Al
Electron affinity: 0.43 eV

Au
Electron affinity: 2.31 eV

Rh
Electron affinity: 1.14 eV

Ag
Electron affinity: 1.30 eV

Sn
Electron affinity: 1.11 eV

Ar
Electron affinity: no stable anion